Li2CdRe2N6 (#146) was studied in PBE, where its density equals 7.54 g/cm³, its energy relative to competing phases equals 264 meV/atom and its energy of cohesion equals 4.66 eV per atom.

BaBe4O5 (#42) was studied in r2SCAN, where its calculated energy gap equals 3.41 eV.

Fr2CeI4Br2 (I4/mmm) was studied in r²SCAN+rVV10, where its density equals 5.28 g/cm³ and its energy relative to competing phases equals 5 meV/atom.

LiPr2S2F3 (#71) was studied in r2SCAN, where its heat of formation equals -3.22 eV per atom.

Within GFN1-xTB (tight binding), zincblende indium phosphide is found to have a mean atomic volume of 26.7 Å3/atom. In experiments on it, the volume is 25.41 Å³/atom (diffraction).

24R-silicon carbide (-1.5% biaxial strain parallel to (0001)) was studied in PBEsol, where its out-of-plane strain normal to (0001) equals 0.328 %.

NaCrPO4 (Fdd2) was studied in r²SCAN+U, where its largest site-resolved magnetic moment equals 3.11 μB, its magnetization equals 0.00 T and its lowest energy among non-FM spin configurations, referenced to FM equals -1 meV per magnetic atom.

Within r²SCAN+rVV10, indium dibromide (InBr2) (#88) is found to have a density of 4.42 g/cm³, an energy relative to competing phases of 35 meV/atom and an energy of cohesion of 2.76 eV per atom. Experimentally, InBr2 (orthorhombic, Pnna) has a density of 4.22 g/cm³ (298 K).

CsLu2Se6 (#71) was studied in r²SCAN+rVV10, where its density equals 6.37 g/cm³, its energy relative to competing phases equals 135 meV/atom, its energy of cohesion equals 4.25 eV per atom and its electronic DOS g(E_F) equals 0.43 per eV per atom.

hexagonal lanthanum oxysulfide (#164) was studied in PBEsol, where its calculated minimum vertical band gap equals 3.170 eV.

Within HSE06, KYTe2 (#194) is found to have a calculated energy gap of 1.99 eV.

Within r²SCAN+rVV10, CsBr2F (Pmmm) is found to have a total magnetic moment per atom of 0.00 μB per atom.

Within PBEsol, alpha-tantalum hemicarbide (under uniaxial strain of +3% in the [0001] direction, other dimensions fixed) (remark: doubtful) is found to have a mean Fermi velocity ⟨v_F⟩ of 3.818 10⁵ m/s, an intraband plasma frequency ω_p (isotropic average) of 3.349 eV, a bare in-plane plasma frequency ω_p,ab of 3.232 eV and a bare c-axis plasma frequency ω_p,c of 3.570 eV.

zincblende boron phosphide (#216) (uniaxial strain ε = -0.5% along [111]) was studied in TPSS, where its mean atomic volume equals 11.7 Å3/atom. As measured, unstrained BP (F-43m) has a volume of 11.68 Å³/atom (diffraction).

Within r²SCAN+rVV10, Sr2Si2I (#194) is found to have a heat of formation of -0.91 eV per atom.

Within r²SCAN+rVV10, KLi4Sb4 (Immm) is found to have a solar absorptance of a flat surface of 42 %, a −ε_1/ε_2 at 555 nm of 3.14, a reflectivity at 555 nm of 42 % and a difference in reflectivity between polarization directions at a wavelength of 555 nm of 82 points.